Calculated properties

Within DFT-r2SCAN, CaO in No. 194 is found to have a calculated band gap of 3.98 eV. As measured, CaO (Fm-3m) has an optical gap of 6.9 eV (at an unstated temperature). Within r2SCAN+rVV10, TiCoRhSi in No. 65 ((001)-plane biaxial strain: +1%) is found to have a calculated band gap of 0.00 eV. Li₄AuI₅ in No. 160 was studied in DFT-HSE06, where its calculated band gap equals 2.18 eV. Co₂GeS₄ in No. 121 was studied in DFT-HSE06, where its calculated band gap equals 2.86 eV. SnTe₂S₆ in No. 12 was studied in DFT-HSE06, where its calculated band gap equals 1.21 eV. In14SnBi in P4/mmm was studied in DFT-r2SCAN, where its calculated band gap equals 0.00 eV. monoclinic Na₃FeF₆ was studied in DFT-HSE06, where its calculated band gap equals 5.39 eV. SiGe₃ in No. 44 was studied in DFT-HSE06, where its calculated band gap equals 0.61 eV. Li₂ZnSiTe₄ in No. 82 was studied in DFT-HSE06, where its calculated band gap equals 2.47 eV. Within r2SCAN+rVV10, MgScNi in No. 107 is found to have a calculated band gap of 0.00 eV. Within r2SCAN+rVV10, K₃BiPu₂Se₆ in No. 12 is found to have a calculated band gap of 0.89 eV. CsRb2Ag3Sb2 in R-3m was studied in r2SCAN+rVV10, where its calculated band gap equals 1.38 eV. Within DFT-r2SCAN, a (1 1 0)-oriented surface of RhCu₂Al₃ in No. 123 (10.7 Å slab) is found to have a calculated band gap of 0.00 eV. FePd₄ in No. 87 (up-up-down spin configuration) was studied in DFT-r2SCAN, where its calculated band gap equals 0.00 eV. MnAl₆Sn₂ in No. 189 was studied in LDA (VWN), where its calculated band gap equals 0.00 eV. Sr₂ZnP₂ in No. 72 was studied in DFT-HSE06, where its calculated band gap equals 1.41 eV. Cs₄TlCl₅ in No. 79 (ε_[100] = -1.2%, uniaxial) was studied in N12-SX, where its calculated band gap equals 5.24 eV. Within HSE12, a (1 1 0)-oriented surface of Sc₄Rh₅In in No. 123 (4.5 Å slab) is found to have a calculated band gap of 0.00 eV. Within DFT-HSE06, BaMn₂Ru₄O₁₁ in No. 15 is found to have a calculated band gap of 0.09 eV. Al₂Tl₂TeSe₃ in No. 156 was studied in DFT-HSE06 (remark: doubtful), where its calculated band gap equals 0.21 eV. Within DFT-r2SCAN, LaCo2BP in I4mm is found to have a calculated band gap of 0.00 eV. Within DFT-HSE06, La₃NpO₈ in No. 63 is found to have a calculated band gap of 2.81 eV. Within DFT-r2SCAN, Hf₂GeN in No. 194 ((0001)-plane biaxial strain: -1.2%) is found to have a calculated band gap of 0.00 eV. Within r2SCAN+rVV10, Ag₂Cu₃ in No. 166 (with the lattice vectors of Rh₂Cu₃) is found to have a calculated band gap of 0.00 eV. SnSiGe₂ in No. 42 ((010)-plane biaxial strain: +3%) was studied in DFT-HSE06, where its calculated band gap equals 0.00 eV. YCl₂F in No. 71 was studied in DFT-HSE06, where its calculated band gap equals 5.69 eV. SmNiP in No. 194 was studied in DFT-HSE06 (remark: 4f levels left out), where its calculated band gap equals 0.00 eV. Within HSEsol, In₃BP₄ in No. 38 is found to have a calculated band gap of 0.67 eV. Li3PuO4 in I4/mmm was studied in DFT-HSE06, where its calculated band gap equals 2.79 eV. Sn₃Bi in No. 122 was studied in DFT-HSE06, where its calculated band gap equals 0.00 eV. Within DFT-HSE06, trirutile MgTa₂O₆ is found to have a calculated band gap of 4.44 eV. In experiments on it, the band gap is 4.28 eV (absorption edge in optical transmission). Li₂GeO₃ in No. 15 was studied in DFT-PBEsol, where its calculated band gap equals 4.44 eV. Experimentally, Li2GeO3 (Cmc21) has an optical gap of 6.0 eV.